Calculated properties

| Formula | Space group | Case | Method | Computed smallest valence-to-conduction band gap at the same k-point [eV] | measured |
|---|---|---|---|---|---|
| YGaN₂ | P4̄m2 | +1.5% (110) biaxial strain, out-of-plane dimension fixed | LAK | 2.153 | - |
| hexagonal La2O3 | P-3m1 | +1.2% biaxial strain in the (0001) plane | HSE06@PBE | 5.813 | La2O3 (C-form, Ia-3): optical gap = 5.6 eV (film, onset of strong absorption, UV absorption edge) |
| MoSe2 | - | sheet, two layers, turned 180°, Se over a hollow | HSE06@PBE | 2.083 | - |
| CdHgSeTe | R3m | - | r²SCAN0 | 1.268 | - |
| cubic cadmium(II) telluride | - | (001) in-plane biaxial strain of +3.6% | PBEsol | 0.388 | unstrained CdTe (F-43m): band gap = 1.4 eV (298 K, direct) |
| rock salt barium monosulfide | - | - | PBE+D3(BJ) | 2.251 | smallest direct gap = 3.94 eV (NaCl type, single crystal, 2 K, direct gap at X point) |
| wurtzite boron monophosphide | P6₃mc | at p = 2 GPa | PBE+D3 | 2.780 | BP (F-43m): smallest direct gap = 4.25 eV (film, photo- and electroreflectance) |
| Rb₂HfF₆ (rubidium hexafluorohafnate(IV)) | P3̄m1 | - | GW (G0W0 from PBE) | 10.46 | - |
| polar orthorhombic zirconium(IV) oxide | - | +2.25% axial strain in the [001] direction | PBE | 3.868 | unstrained ZrO2 (monoclinic, P21/c): smallest direct gap = 5.3 eV (electron energy loss spectroscopy) |
| GeC (germanium carbide) | R3̄m | uniaxial ε_[0001] = +2.4%, ε⊥ = 0 | GLLB-SC | 1.892 | - |
| Sc₄Al₃N₇ | R3̄m | ordered R3̄m structure with 29% unlike-atom pairs | PBEsol | 1.461 | - |
| Cd2ZnS3 | I-4m2 | - | HSE06@PBE | 2.313 | - |
| zinc-blende ZnS | F-43m | +3% uniaxial strain along [001], other dimensions held | PBEsol | 1.919 | unstrained ZnS (zincblende, F-43m): band gap = 3.54 eV (300 K, direct) |
| cubic hafnium(IV) oxide | - | - | rSCAN | 4.318 | HfO2 (phase not stated): smallest direct gap = 5.9 eV |
| SnGeO₄ | I4̄m2 | -4.5% (100) biaxial strain, out-of-plane dimension fixed | PBEsol | 2.854 | - |
| HfTiO₄ (hafnium titanate) | P4̄m2 | - | GW (G0W0 from PBE) | 3.955 | - |